According to lab measurements, P2PtO7 (P21/c, Z = 4, diffraction) has a cell volume V of 484 Å³.
In the laboratory, FePH3C2O4 (Pmn21, Z = 2, 293 K, diffraction) shows a cell volume V of 268 Å³.
According to lab measurements, Hf5Sn3 (P63/mcm, 16 atoms per cell, diffraction) has a cell volume V of 349 Å³.
In the laboratory, Gd2Br2C (1T, P-3m1, Z = 1) shows a cell volume V of 124 Å³.